{"compound": "CaLaN", "space_group": "P3m1, no. 156", "method": "r2SCAN+rVV10", "average volume per atom [Å³/atom]": 28.5}
{"compound": "Mg₂SnHgSe₄", "space_group": "C2/m, no. 12", "method": "r2SCAN", "average volume per atom [Å³/atom]": 23.1}
{"compound": "Sn3Ge3S3Te2Se", "space_group": "Cm", "method": "PBEsol", "average volume per atom [Å³/atom]": 24.4}
{"compound": "Ag₃CuS₂", "space_group": "I4₁/amd, no. 141", "method": "vdW-DF2", "average volume per atom [Å³/atom]": 23.1, "expt.": "volume 18.41 Å³/atom (diffraction)"}
{"compound": "Ba2Pd4AlSn", "space_group": "P-3m1", "method": "r2SCAN", "average volume per atom [Å³/atom]": 25.1}
{"compound": "Mo3AsP2", "space_group": "P-6m2", "method": "PBEsol", "average volume per atom [Å³/atom]": 14.7}
{"compound": "α-SrSiO₃", "space_group": "C2/c, no. 15", "method": "SCAN", "average volume per atom [Å³/atom]": 14.7, "expt.": "volume 14.92 Å³/atom (293 K, diffraction)"}
{"compound": "ZnIn₂Ga₃", "space_group": "Cm, no. 8", "method": "r2SCAN", "average volume per atom [Å³/atom]": 20.4}